DFT results

## Hf1 Hg1 Ni4 in F-43m
PBEsol+DMFT results
linear specific heat coefficient γ: 13.458 mJ/(mol K²)

## Mg5 Sc1 Y4 in P4/mmm
DFT-r2SCAN results
ΔE_hull: 6 meV/atom
cohesive energy Ec: 3.00 eV per atom
electronic DOS g(EF): 0.94 per eV per atom
bare Sommerfeld coefficient: 22.2 mJ/(mol K²)
mass density: 3.23 g/cm^3

## chalcopyrite silver gallium selenide (AgGaSe2) in I-42d
DFT-r2SCAN results
isochoric molar heat capacity at 50 K: 41.2 J/(mol K)
isochoric molar heat capacity at 100 K: 70.8 J/(mol K)
isochoric molar heat capacity at 200 K: 90.0 J/(mol K)
isochoric molar heat capacity at 298 K: 95.2 J/(mol K)
isochoric molar heat capacity at 600 K: 98.4 J/(mol K)
isochoric molar heat capacity at 1000 K: 99.2 J/(mol K)

## chalcopyrite CuGaSe2 in I-42d
DFT-r2SCAN results
linear CTE α_avg (300 K): 9.006 ppm/K
average Grüneisen parameter at 300 K: 1.051
heat capacity Cp at 300 K: 95.28 J/(mol K)
entropy S at T = 298.15 K: 144.40 J/(mol K)
measured: linear thermal expansion coefficient = 13.1 10⁻⁶/K (chalcopyrite, along a, 300 to 670 K)

## Sb1 Te4 Ti1 in C2/m
r2SCAN+rVV10 results
ΔE_hull: 50 meV/atom
cohesive energy Ec: 3.37 eV per atom
electronic DOS g(EF): 0.52 per eV per atom
bare Sommerfeld coefficient: 7.38 mJ/(mol K²)
mass density: 6.25 g/cm^3
SOC-corrected formation energy: -0.420 eV per atom

## Mg3 Pd2 Pt1 in P-3m1
DFT-r2SCAN results
ΔE_hull: 3 meV/atom
cohesive energy Ec: 3.96 eV per atom
electronic DOS g(EF): 0.33 per eV per atom
bare Sommerfeld coefficient: 4.68 mJ/(mol K²)
mass density: 8.54 g/cm^3
SOC-corrected formation energy: -0.772 eV per atom

## Cu2Ag3Au8 in P2/m
DFT-r2SCAN results
ΔE_hull: 37 meV/atom
cohesive energy Ec: 3.39 eV per atom
electronic DOS g(EF): 0.25 per eV per atom
bare Sommerfeld coefficient: 7.7 mJ/(mol K²)
mass density: 15.25 g/cm^3
SOC-corrected formation energy: -0.026 eV per atom

## Ge6 Mn6 Y1 in Immm
DFT-r2SCAN results
ΔE_hull: 49 meV/atom
cohesive energy Ec: 3.87 eV per atom
electronic DOS g(EF): 0.38 per eV per atom
bare Sommerfeld coefficient: 11.6 mJ/(mol K²)
mass density: 7.47 g/cm^3

## Cu1 Mg4 Pd5 in P4/mmm
DFT-r2SCAN results
ΔE_hull: 8 meV/atom
cohesive energy Ec: 3.74 eV per atom
electronic DOS g(EF): 0.29 per eV per atom
bare Sommerfeld coefficient: 6.9 mJ/(mol K²)
mass density: 7.61 g/cm^3

## Ge4 Ni3 Pt1 Ti4 in P-43m
DFT-PBEsol results
linear CTE α_avg (300 K): 7.772 ppm/K
average Grüneisen parameter at 300 K: 1.526
heat capacity Cp at 300 K: 275.4 J/(mol K)
entropy S at T = 298.15 K: 322.6 J/(mol K)

## SrRu2SiAs in I4mm
PBEsol+DMFT results
linear specific heat coefficient γ: 6.050 mJ/(mol K²)

## Ir2MnGa in P4/mmm
DFT-r2SCAN results
ΔE_hull: 22 meV/atom
cohesive energy Ec: 5.56 eV per atom
electronic DOS g(EF): 0.38 per eV per atom
bare Sommerfeld coefficient: 3.60 mJ/(mol K²)
mass density: 15.24 g/cm^3
SOC-corrected formation energy: -0.459 eV per atom

## 1T-NbTe2 in P-3m1, +0.75% uniaxial strain along [11-20]
PBEsol+DMFT results
linear specific heat coefficient γ: 5.604 mJ/(mol K²)
measured: unstrained NbTe2 (C2/m): Sommerfeld coefficient = 3 mJ/(mol K²)

## Ge2 Pb1 Sr2 in Cmmm
DFT-r2SCAN results
ΔE_hull: 0.0 meV/atom
cohesive energy Ec: 3.47 eV per atom
electronic DOS g(EF): 0.33 per eV per atom
bare Sommerfeld coefficient: 3.90 mJ/(mol K²)
mass density: 6.03 g/cm^3
SOC-corrected formation energy: -0.647 eV per atom

## Ru1 Si1 Ta1 in P-6m2
PBEsol+DMFT results
linear specific heat coefficient γ: 3.705 mJ/(mol K²)
measured: Ru1 Si1 Ta1 (Ima2): Sommerfeld coefficient = 7.86 mJ/(mol K²) (at low temperatures, from the heat capacity, on a polycrystal)

## Co3PtPd2, (100) film, about 11 Å thick (on the ordered crystal's own axes), with Ir for the outermost Pd
PBEsol+DMFT results
linear specific heat coefficient γ: 153.66 mJ/(mol K²)

## Ca4 N4 Si1 in P21/c
DFT-r2SCAN results
isochoric molar heat capacity at 50 K: 19.8 J/(mol K)
isochoric molar heat capacity at 100 K: 67.5 J/(mol K)
isochoric molar heat capacity at 200 K: 136.8 J/(mol K)
isochoric molar heat capacity at 298 K: 171.9 J/(mol K)
isochoric molar heat capacity at 600 K: 207.9 J/(mol K)
isochoric molar heat capacity at 1000 K: 218.7 J/(mol K)

## Ba2 Cu1 Ir3 Sn4 in P-4m2
DFT-r2SCAN results
ΔE_hull: 62 meV/atom
cohesive energy Ec: 4.67 eV per atom
electronic DOS g(EF): 0.66 per eV per atom
bare Sommerfeld coefficient: 15.5 mJ/(mol K²)
mass density: 9.82 g/cm^3
SOC-corrected formation energy: -0.421 eV per atom

## Cr4 Pb1 Se8 in R-3m
r2SCAN+rVV10 results
ΔE_hull: 54 meV/atom
cohesive energy Ec: 3.75 eV per atom
electronic DOS g(EF): 0.35 per eV per atom
bare Sommerfeld coefficient: 10.7 mJ/(mol K²)
mass density: 5.54 g/cm^3
SOC-corrected formation energy: -0.674 eV per atom

## Co1 Cu2 S3 in Pmmn, +0.5% uniaxial strain along [001]
PBEsol+DMFT results
linear specific heat coefficient γ: 7.116 mJ/(mol K²)

## ScIr5Ga4 in P4/mmm
DFT-r2SCAN results
ΔE_hull: 39 meV/atom
cohesive energy Ec: 5.69 eV per atom
electronic DOS g(EF): 0.25 per eV per atom
bare Sommerfeld coefficient: 5.8 mJ/(mol K²)
mass density: 14.8 g/cm^3
SOC-corrected formation energy: -0.564 eV per atom

## La4 Mg2 Y1 in R-3m
DFT-r2SCAN results
ΔE_hull: 61 meV/atom
cohesive energy Ec: 3.34 eV per atom
electronic DOS g(EF): 1.11 per eV per atom
bare Sommerfeld coefficient: 18.27 mJ/(mol K²)
mass density: 4.91 g/cm^3

## MnRuPdSn in I-4m2
DFT-r2SCAN results
ΔE_hull: 31 meV/atom
cohesive energy Ec: 4.56 eV per atom
electronic DOS g(EF): 0.21 per eV per atom
bare Sommerfeld coefficient: 1.96 mJ/(mol K²)
mass density: 10.17 g/cm^3
SOC-corrected formation energy: -0.340 eV per atom

## Ag1 La3 Rh1 in Pnma
DFT-r2SCAN results
ΔE_hull: 7 meV/atom
cohesive energy Ec: 4.49 eV per atom
electronic DOS g(EF): 0.90 per eV per atom
bare Sommerfeld coefficient: 10.60 mJ/(mol K²)
mass density: 7.14 g/cm^3